When K2PbNpS4 (P2/m) is calculated with r²SCAN+rVV10, the net magnetization is 0.0 μB/atom.
When K2Ac2IrO7 (R-3c) is calculated with DFT-r2SCAN, the shortest Ir–O distance is 1.94 Å, the shortest Ac–O distance is 2.32 Å and the shortest K–O distance is 2.73 Å.
When rock-salt GaN (Fm-3m) (+1.5% biaxial strain in the (110) plane) is calculated with GFN1-xTB (tight binding), the lowest optical phonon frequency at Γ (imaginary shown as negative) is -55.72 1/cm.
When orthorhombic Sr₃GaAl intermetallic (Pmmn) is calculated with DFT-r2SCAN, the cohesion energy is 2.60 eV/atom and the mass per unit volume is 3.17 g/cm3.
When the (0001) surface of hexagonal NdCuSi (neodymium copper silicide) (P6₃/mmc) (top layer a half layer of Nd, then CuSi) is calculated with DFT-r2SCAN, the isotropic part of the surface stress tensor (positive for tension) is 0.2 N/m.
When monoclinic C₁₂H₂₂BN (P2₁) is calculated with r²SCAN+rVV10, the E_above_hull is 146 meV atom⁻¹, the cohesion energy is 4.43 eV/atom and the mass per unit volume is 1.21 g/cm3.
We ran r²SCAN+rVV10 on rhombohedral NpRbSeTe (R3m) and found that its electric field gradient (EFG) Vzz at rubidium nuclei is -4.83 ×10²¹ V/m², its EFG asymmetry parameter η at the Rb site is 0.00, its size of the Rb NMR quadrupolar coupling CQ is 15.6 MHz, its position of the highest-frequency peak in the rubidium NQR spectrum is 7.80 MHz, its electric field gradient (EFG) Vzz at tellurium nuclei is 3.12 ×10²¹ V/m² and its EFG asymmetry parameter η at the Te site is 0.41.
We ran r²SCAN shifted to the HSE06 gap on K4CaU3O12 (Im-3m) and found that its long-wavelength index of refraction is 1.96, its electronic contribution to the dielectric constant is 3.83, its refractive index at 589 nm is 2.01, its Abbe's number is 24, its E_onset (direct absorption, α = 1/μm) is 4.27 eV and its calculated absorption onset energy minus bandgap is 0.23 eV.
When orthorhombic La₂U₂S₉ (lanthanum uranium sulfide) (Pmma) is calculated with DFT-r2SCAN, the site-resolved magnetic moment (U) is 1.76 Bohr magnetons.
When the (11-20) surface of trigonal SrMg₂P₂ (strontium magnesium phosphide) (P-3m1) (thickness t = 6.4 Å) is calculated with DFT-HSE06, the calculated Eg (direct) is 1.829 eV.
When trigonal Ge₅SiSn₂ (P3m1) (+1.5% [0001] uniaxial strain) is calculated with GFN1-xTB (tight binding), the lowest optical phonon frequency at Γ (imaginary shown as negative) is 31.79 1/cm.
When monoclinic NaO₈SbV₂ (C2/m) is calculated with DFT-r2SCAN, the volume per atom is 14 Å³ per atom.
We ran DFT-r2SCAN on Sr4YTi3O12 (Im-3m) and found that its EFG asymmetry parameter η at the Ti site is 0.00, its size of the Ti NMR quadrupolar coupling CQ is 55.0 MHz and its position of the highest-frequency peak in the titanium NQR spectrum is 11.8 MHz.
We ran Boltzmann equation in PET-MAD, on a structure that the potential relaxed and DFT didn't on triclinic K₄MgP₁₄ (potassium magnesium phosphide) (P1) (temperature: 300) and found that its average phonon linewidth as a percentage of frequency at 300 K from a BTE calculation with a machine learning potential (MLP) is 8.24 %.
We ran rev-vdW-DF2 on 3R-TaSe2 (R3m) (+4.5% shear strain between [1-100] and [11-20]) and found that its lowest optical phonon frequency at Γ (imaginary shown as negative) is 133.8 1/cm.
We ran DFT-r2SCAN on monoclinic PdAu intermetallic (P2/m) and found that its ε″ (interband, 0.5 eV) is 41, its ε″ (interband, 0.75 eV) is 35, its ε″ (interband, 1 eV) is 35, its ε″ (interband, 1.25 eV) is 27, its ε″ (interband, 1.5 eV) is 22 and its ε″ (interband, 2 eV) is 17.
We ran DFT-PBEsol on rhombohedral BiVF₆ (bismuth vanadium fluoride) (R-3) and found that its mean density of states in a window of roughly ±0.2 eV centred on EF is 0.947 states/eV per atom, its spin polarization P close to the Fermi level is 100 % and its max. atomic spin moment ms is 1.842 Bohr magnetons.
When MnS2 (P63mc) (spins parallel) is calculated with r²SCAN+rVV10, the net magnetization is 1.0 μB/atom.
When hexagonal Ta₃AlC₂ (tantalum aluminum carbide) (P6₃/mmc) (calculated at 600 K) is calculated with DFT-r2SCAN (remark: metallic, and in good metals electrons carry most of the heat; by r2SCAN, their part is 28 W/(m K) at 300 K; the lattice part leaves out scattering by electrons, so may be too high), the κph is 18 W/m·K, the phonon thermal conductivity of the isotopically pure crystal is 18 W/m·K, the lattice thermal conductivity κL for 100 nm grains is 11 W/m·K, the lattice contribution to the thermal diffusivity is 6.0 mm²/s, the volumetric heat capacity at constant volume is 2.91 MJ/(m³ K) and the anharmonic phonon linewidth as a percentage of phonon frequency (weighted by heat capacity) is 0.67.
When cubic BaBiN₃ (barium bismuth nitride) (Pm-3m) is calculated with DFT-HSE06, the volume per atom is 16 Å³ per atom.
We ran r²SCAN+rVV10 on triclinic Al₂CdSeTe₃ (P1) and found that its avg. Bader charge (Cd) is 0.65 e, its avg. Bader charge (Al) is 2.05 e, its avg. Bader charge (Te) is -1.14 e and its avg. Bader charge (Se) is -1.33 e.
When the In₀.₈₇₅Al₀.₁₂₅As₀.₉₃₇₅P₀.₀₆₂₅/InP heterojunction, pseudomorphic on InP(110) is calculated with HSE06 with spin–orbit coupling, the conduction band offset Ec(InP) − Ec(In₀.₈₇₅Al₀.₁₂₅As₀.₉₃₇₅P₀.₀₆₂₅) is 0.197 eV, the valence band offset Ev(In₀.₈₇₅Al₀.₁₂₅As₀.₉₃₇₅P₀.₀₆₂₅) − Ev(InP) is 0.510 eV, the calculated energy gap of In₀.₈₇₅Al₀.₁₂₅As₀.₉₃₇₅P₀.₀₆₂₅ is 0.678 eV and the calculated energy gap of InP is 1.384 eV.
We ran r²SCAN+rVV10 on KAlSiS4 (I-4) (at 300 K) and found that its median phonon group velocity (heat-carrying modes, minimum-κ direction) is 1.6 km/s and its median relaxation time τ of the heat carriers in the most thermally resistive direction is 1.1 ps.
We ran r²SCAN+rVV10 on K3Dy2YTe6 (C2/m) and found that its electron DOS effective mass is 1.4 m_0, its effective density of states in the conduction band at 300 K is 4e+19 cm^-3, its energy difference between the first and second conduction bands is 0.24 eV, its hole effective mass is 0.52 m_0, its hole density-of-states effective mass is 1.0 m_0 and its valence band effective density of states Nv at 300 K is 2.6e+19 cm^-3.
We ran Boltzmann equation in r²SCAN on SrCuScTe3 (Pnma) (temperature: 300) and found that its directionally averaged lattice thermal conductivity κL at 300 K from the r2SCAN phonon BTE is 1.35 W/m·K, its minimum over directions of the r2SCAN lattice thermal conductivity (LTC) at 300 K is 0.85 W/m·K, its anisotropy factor κ_lat(max)/κ_lat(min) at T = 300 K from the BTE with the r2SCAN meta-GGA is 2.59, its average phonon broadening relative to mode frequency at 300 K from the BTE with the r2SCAN functional is 3.28 % and its off-diagonal fraction κOD/κL at 300 K (BTE, r2SCAN) is 13.81 %.
When trigonal magnesium carbonate (P321) is calculated with PET-MAD-S 1.6 (machine-learned potential), the volume per atom is 9 Å³ per atom. Measurements on MgCO3 (R-3c) find a volume of 9.30 Å³/atom (diffraction).
We ran DFT-r2SCAN on orthorhombic Ca₃InN₃ (calcium indium nitride) (Cmcm) (calculated at 300 K) and found that its median mean free path of heat carriers is 50 nm, its median group velocity of heat-carrying phonons is 3.3 km/s and its median relaxation time of heat-carrying phonons is 12 ps.
When orthorhombic SrCo₂Ga₂ intermetallic (Fddd) is calculated with DFT-PBEsol (remark: without LO-TO splitting), the highest-frequency Γ mode without LO–TO splitting is 318 1/cm.
When tetragonal Pr₂BiO₂ (praseodymium bismuth oxide) (I4/mmm) is calculated with DFT-r2SCAN, the mass per unit volume is 7.52 g/cm3, the decomposition energy (negative if stable) is -88 meV atom⁻¹ and the density of states at the Fermi energy is 0.14 per eV per atom.
We ran DFT-r2SCAN on hexagonal HfTe (hafnium telluride) (P-6m2) and found that its shear modulus G is 61 GPa and its E is 153 GPa.
When monoclinic Se₄TeY₅ (C2/m) is calculated with r²SCAN+rVV10, the volume per atom is 25 Å³ per atom.
When orthorhombic NbNiP (niobium nickel phosphide) (Pnma) is calculated with DFT-r2SCAN (remark: may be too low, without LO-TO splitting), the high-frequency edge of the phonon DOS is 409 1/cm.